Simulation summary

crystal; space group; system; functional; result; observed
CaCo4As2; -; thin (100)-oriented layer, ~14 Å thick, indexed on the ordered crystal's axes, outermost As replaced by P; PBEsol+DMFT; electronic specific heat coefficient 41.013 mJ/(mol K²); -
Ta3W4Mo2; P-3m1; (0001) surface, 16.5 Å film; PBEsol+DMFT; electronic specific heat coefficient 15.651 mJ/(mol K²); -
Sr6Te3SeS2; C2/m; -; r2SCAN+rVV10; "S_vib at 50 K 67 J/(mol K); S_vib at 100 K 194 J/(mol K); S_vib at 200 K 374 J/(mol K); S_vib at 298 K 488 J/(mol K); S_vib at 600 K 695 J/(mol K); S_vib at 1000 K 846 J/(mol K)"; -
ZnIrAsO6; P-31c; -; DFT (r2SCAN); "heat capacity at 50 K and constant volume 23.4 J/(mol K); heat capacity at 100 K and constant volume 62.1 J/(mol K); heat capacity at 200 K and constant volume 126.0 J/(mol K); heat capacity at 298 K and constant volume 164.7 J/(mol K); heat capacity at 600 K and constant volume 206.1 J/(mol K); heat capacity at 1000 K and constant volume 217.8 J/(mol K)"; -
ScZrFe4; F-43m; -; r2SCAN, harmonic; "high-to-low edge ratio of the lowest-lying vibrational band gap at the r2SCAN level (1 if no gap opens) 1; vibrational zero-point energy at the r²SCAN level 38.4 meV atom⁻¹; r²SCAN-calculated S_vib at 298 K 162.6 J/(mol K)"; -
TmCuSi; P63/mmc; -; DFT (r2SCAN); "energy above hull (E_hull) 0.0 meV atom⁻¹; DOS at EF 0.35 per eV per atom; bare linear specific-heat coefficient γb 2.46 mJ/(mol K²); D_calc 8.14 g/cc"; -
grattarolaite (Fe3O3(PO4)); R3m; -; harmonic phonons (r2SCAN, with PBEsol+U's Born charges); "high-to-low edge ratio of the lowest-lying vibrational band gap at the r2SCAN level (1 if no gap opens) 1.17; vibrational zero-point energy at the r²SCAN level 79.5 meV atom⁻¹; r²SCAN-calculated S_vib at 298 K 194 J/(mol K); isochoric heat capacity at 298 K from r2SCAN harmonic lattice dynamics 194 J/(mol K)"; standard entropy = 219.8 J/(mol K) (298.15 K, PPMS calorimetry)
Zr3Co2In2; Cmmm; -; DFT (r2SCAN); "energy above hull (E_hull) 59 meV atom⁻¹; cohesive energy (E_coh) 4.81 eV per atom; DOS at EF 0.42 per eV per atom; bare linear specific-heat coefficient γb 6.86 mJ/(mol K²); D_calc 7.75 g/cc"; -